HSE06 hybrid DFT gives neutral selenium on the tellurium site (3-fold site) in a sheet of Te2Se (48-atom host supercell) a computed widest band gap in the vicinity of the Fermi level of 1.052 eV and a computed HOMO-LUMO gap of 1.052 eV.

HSE06 hybrid DFT predicts that bromine substituting for sulfur (site 7 of 8) in ordered Mg0.25Zn0.75S (#156) (1/24 substitution) has a computed widest band gap in the vicinity of the Fermi level of 2.989 eV and a computed HOMO-LUMO gap of 0.000 eV. In the lab, Mg0.25Zn0.75S (alloy, P63mc) shows a band gap of 3.95 eV (film, 300 K, optical transmission).